Laboratory data

MnPt3 (cP4, Pm-3m, 4 atoms per cell) | experimental | unit cell volume 59.32 Å³
CuRhO2 (R-3m, hexagonal axes, 12 atoms per cell) | experimental | unit cell volume 140.4 Å³
CeCo2P2 (I4/mmm, Z = 2, 2 K, neutron powder diffraction) | experimental | unit cell volume 144.2 Å³
BaHo2O4 (Pnma, Z = 4, 0.2 K, neutron powder diffraction) | experimental | unit cell volume 432.7 Å³
K2PbS2O8 (R-3m, hexagonal axes, 39 atoms per cell, diffraction) | experimental | unit cell volume 546 Å³
ThAs (NaCl type, Fm-3m, Z = 4) | experimental | unit cell volume 213.6 Å³
Ba3BiCl3O3 (Pnma, Z = 4, diffraction) | experimental | unit cell volume 1022 Å³
EuC4O7N3H6 (P3221, Z = 3, 293 K, diffraction) | experimental | unit cell volume 638.3 Å³
C5H7F3NO2V (P-1, 38 atoms per cell, 93 K, diffraction) | experimental | unit cell volume 362.9 Å³
EuTiO3 (perovskite, Pm-3m, Z = 1, cubic or pseudocubic cell) | experimental | unit cell volume 59.18 Å³
Sc2FeRh5B2 (P4/mbm, 20 atoms per cell, 298 K) | experimental | unit cell volume 263.7 Å³
N2H9CuC5O5 (P-1, Z = 2, 120 K, diffraction) | experimental | unit cell volume 403.8 Å³
RuO2 (P42/mnm, 6 atoms per cell, time-of-flight powder neutron diffraction) | experimental | unit cell volume 62.64 Å³
YNi5 (hexagonal, P6/mmm, Z = 1) | experimental | unit cell volume 81.92 Å³
Cs3HgBr5 (Pnma, 36 atoms per cell, diffraction) | experimental | unit cell volume 1457 Å³
H9C3SNO3 (P212121, Z = 4, 295 K, diffraction) | experimental | unit cell volume 593.8 Å³